KNbS$_{2}$ (P6$_{3}$/mmc), $\mathrm{V_{S}}$ defect, in the growth that favours it most by r²SCAN with HSE06 band edges => defect formation energy at the valence band maximum (q = 0) 1.92 eV, defect formation energy at the valence band maximum (q = -1) 2.93 eV, defect formation energy at the valence band maximum (q = -2) 4.51 eV
Sr$_{2}$PdRhO$_{6}$ (C2/m) by DFT-r2SCAN => electron DOS mass m$_{de}$ 14 m0, effective DOS N$_{c}$ (T = 300 K) 1.3e+21 per cm³, ΔE to next CB (same spin) 0.00 eV, m$_{h}$* 2.4 m0, m*$_{DOS}$,h 3.5 m0, N$_{v}$ at room temperature 1.7e+20 per cm³
Si$_{2}$Se (Cmcm) by optB86b-vdW => volumetric mass density 3.27 g/cm^3, energy above the convex hull of competing phases 45 meV/atom, electronic DOS g(E$_{F}$) 0.03 per eV per atom
MgMnS$_{2}$ (R3m) by DFT-r2SCAN => pressure coefficient of the band gap dE_g/dP -51.9 meV/GPa, computed volume deformation potential of the band gap a$_{V}$ 3.14 eV, computed direct-gap volume deformation potential a$_{V}$ 3.05 eV, volume dependence of the magnetic moment, ∂ln m/∂ln V 0.16, inverse volume compressibility 60.5 GPa
LaPS (Pnma) by DFT-r2SCAN => sulfur electric field gradient (V$_{zz}$) 1.34 ×10²¹ V/m², asymmetry parameter η of the S EFG tensor 0.69, absolute value of eQV_zz/h at the sulfur nucleus 2.26 MHz, highest-frequency S NQR line 1.21 MHz
K4Ca(CN2)3 (Im-3m) by DFT-r2SCAN => conduction-band effective mass 0.99 m0
AgBi$_{2}$Te$_{4}$ (R$\bar{3}$m) by r²SCAN+rVV10 => cell volume per atom 31 Å³ per atom
Y$_{2}$FeSi$_{4}$ (Amm2) by DFT-r2SCAN => cell volume per atom 18 Å³ per atom
CoAg$_{3}$Cu$_{4}$ (Pmm2) by PET-OMat-S (machine-learned potential) => enthalpy of formation 0.2 eV atom⁻¹
lithium hexafluorohafnate (Li$_{2}$HfF$_{6}$) (P$\bar{3}$1m) by DFT-r2SCAN => conduction-band effective mass 6.60 m0
Mo$_{6}$GeSi$_{2}$ (P$\bar{6}$2m) by DFT-HSE06 => DOS within ~0.2 eV of E$_{F}$ 0.390 states/eV per atom
C$_{12}$H$_{8}$O$_{4}$Pb (C2/c) by r²SCAN+rVV10 => lead electric field gradient (V$_{zz}$) -24.1 ×10²¹ V/m², asymmetry parameter η of the Pb EFG tensor 0.81
CsTlGa$_{2}$Br$_{8}$ (R$\bar{3}$) by r²SCAN+rVV10 => gallium electric field gradient (V$_{zz}$) -0.77 ×10²¹ V/m², asymmetry parameter η of the Ga EFG tensor 0.00, absolute value of eQV_zz/h at the gallium nucleus 3.19 MHz, highest-frequency Ga NQR line 1.60 MHz
ordered Cd$_{0.5}$Zn$_{0.5}$SiSbP (C2) by DFT-PBEsol => conduction-band effective mass 0.13 m0
Ba$_{3}$Sr$_{3}$ZnIn$_{2}$ (P$\bar{6}$2m) by DFT-r2SCAN => net magnetization 0.2 μB per atom
tellurium trioxide (TeO$_{3}$) (R$\bar{3}$c), +3% uniaxial strain along [0001] by DFT-r2SCAN => cell volume per atom 12 Å³ per atom [experiment: unstrained TeO3 (R-3c): volume 11.35 Å³/atom (diffraction)]